Computed values

* Ga3Si5P2 (Pmm2): r2SCAN volumetric mass density 3.32 g cm⁻³, signed distance to the hull of all other phases (positive above) 42 meV atom⁻¹, D(E_F) 0.10 per eV per atom
* SnTiS3Se (P3m1, no. 156), neutral vacancy on the S sublattice (site 2 of 3), (0001)-oriented, in-plane biaxial strain of +1.6%, supercell size 24 atoms: LDA (remark: doubtful: the moment doesn't fit the electron count, so bands are partly filled on this k-mesh) net magnetic moment of the simulation cell (spin only) 1 μ_B, largest single-site spin moment (m_max) 0.351 μ_B
* Ti2TmNaO6 (Pmn21, no. 31): r2SCAN+rVV10 hydrostatic charge constant (d_h) 10.0 pC/N, minimum principal converse piezoelectric coefficient d with the field along the polar axis -1.7 pC/N, largest shear piezoelectric strain constant 85.5 pC/N, largest squared coupling factor of the thickness-shear mode 37.3 %
* Rb2NaIrF6 (Fm-3m): r2SCAN shear modulus G 25.3 GPa, elastic modulus 65 GPa
* BeMgH4 (I-4, no. 82): r2SCAN ΔE_f -0.1 eV per atom
* LiAg3S2 (Pccm): r2SCAN+rVV10 volumetric mass density 5.13 g cm⁻³, cohesive energy (E_coh) 3.31 eV per atom
* Sn7La3 (Cmmm, no. 65): LAK D(E) averaged from about 0.4 eV below to about 0.4 eV above E_F 0.476 states/eV per atom
* Al5Pt3Si (Imm2, no. 44), wavelength: 633, thickness: 10: PBEsol minimum ħω_p over polarizations 6.47 eV, ratio of the second-largest to the largest principal plasma energy 0.94, average interband ε_2 from 800 to 2500 nm 26.2
* Cr4O11 (C2/m, no. 12): r2SCAN+U magnetic moment 0.0 μB/atom
* rock-salt CaSe (Fm-3m), -1% biaxial strain in the (001) plane: AM05 harmonic average of the effective mass of holes over crystal directions 0.379 m_e
* MoV2N3 (R-3m, no. 166): PBE average volume per atom 9 Å³ per atom
* ZnSiSbAs (Cc, no. 9): r2SCAN+rVV10 average volume per atom 24 Å³ per atom
* rock-salt MgO: PBEsol ΔE_f -2.8 eV per atom [lab value: formation enthalpy = -143.84 kcal/mol (fcc, 298 K)]
* L12 ZrIr3 (Pm-3m): PBEsol bulk elastic modulus 300 GPa
* CsLiHgS2 (I-4m2): r2SCAN magnetic moment 0.0 μB/atom
* β-AlLi (Fd-3m, no. 227), -2% strain applied along the [110] axis: PBEsol D(E) averaged from about 0.2 eV below to about 0.2 eV above E_F 0.179 states/eV per atom, mean Fermi velocity ⟨v_F⟩ 5.572 10⁵ m/s, Drude plasma energy ħω_p averaged over directions 3.064 eV, orientation-averaged ρλ product 32.23 10⁻¹⁶ Ω m², energy relative to the unstrained structure 1.571 meV atom⁻¹, σ (uniaxial, tension positive) -1.875 GPa
* PtLu6Cl10 (P-1, no. 2): r2SCAN+rVV10 with independent particles and HSE06's gap high-frequency dielectric constant ε_∞ in the independent-particle approximation 5.82, polarization anisotropy of the absorption onset 0.15 eV, photovoltaic efficiency limit for an absorber thickness of 30 nm 14.0 %, absorption coefficient at 589 nm 22.08 per μm
* hcp Re (P63/mmc): r2SCAN D(E) averaged from about 0.2 eV below to about 0.2 eV above E_F 0.800 states/eV per atom, mean Fermi velocity ⟨v_F⟩ 5.703 10⁵ m/s, Drude plasma energy ħω_p averaged over directions 7.669 eV, free-carrier plasma energy in the ab plane 7.000 eV, intraband plasma energy for polarisation parallel to the c axis 8.857 eV, orientation-averaged ρλ product 6.093 10⁻¹⁶ Ω m²
* Zn2SiO4 (R-3, no. 148): r2SCAN+rVV10 average volume per atom 12 Å³ per atom [lab value: volume = 12.46 Å³/atom (diffraction)]
* L12 Cu3Pd: PET-OMAD-S (machine-learned potential) bulk elastic modulus 165 GPa
* VMn2NiO6 (P-1, no. 2): r2SCAN+rVV10 volumetric mass density 5.37 g cm⁻³, signed distance to the hull of all other phases (positive above) 29 meV atom⁻¹, cohesive energy (E_coh) 5.49 eV per atom
* Mn4SrO5 (C2, no. 5): r2SCAN+U volumetric mass density 4.47 g cm⁻³, signed distance to the hull of all other phases (positive above) 59 meV atom⁻¹
* Ga2CuS3Br (Cm, no. 8): r2SCAN ΔE_f -0.8 eV per atom
* cristobalite-type BPO4: G0W0 from r2SCAN minimum over k of E_c(k) − E_v(k) in r2SCAN-based G0W0 11.52 eV, E_g,dir − E_g (G0W0 on r2SCAN) 0.26 eV
* Cd2CaP2 (P-3m1, no. 164): r2SCAN (remark: without LO-TO splitting) highest optical phonon frequency at Γ 256 cm^-1
* RuMnSr2O6 (I4/m, no. 87): r2SCAN (remark: the magnetic order is undecided) maximum on-site magnetic moment 3.06 μ_B, net magnetization 0.00 T, modulus of the electron spin polarization P(E_F) 0.0 %, energy gain of the FM state over the most stable alternative spin configuration -95 meV per magnetic atom
* ilmenite SnCdO3: r2SCAN conduction-band effective mass 0.21 m_e
* Th3Bi2O8I2 (I4/mmm, no. 139): DD-r2SCANH with spin-orbit coupling offset of the lowest direct gap above the band gap computed with DD-r²SCANH 0.16 eV
* berndtite (SnS2) (P-3m1, no. 164), -2.25% strain applied along the [1-100] axis: GW (G0W0 from PBE) calculated lowest direct bandgap 2.557 eV [lab value: unstrained SnS2 (CdI2 type, P-3m1): smallest direct gap = 2.88 eV (single crystal, forbidden direct transitions, optical absorption)]
* TaTe (P4/nmm, no. 129): r2SCAN+rVV10 calculated E_g 0.0 eV
* ZrKRbF6 (R3, no. 146): r2SCAN calculated min. direct gap 7.86 eV
* TaNbO4 (Cmmm): r2SCAN+rVV10, for the best-conducting or the mean polarisation lowest plasmon energy ħω_p (highest-conductivity or averaged polarization) 3.14 eV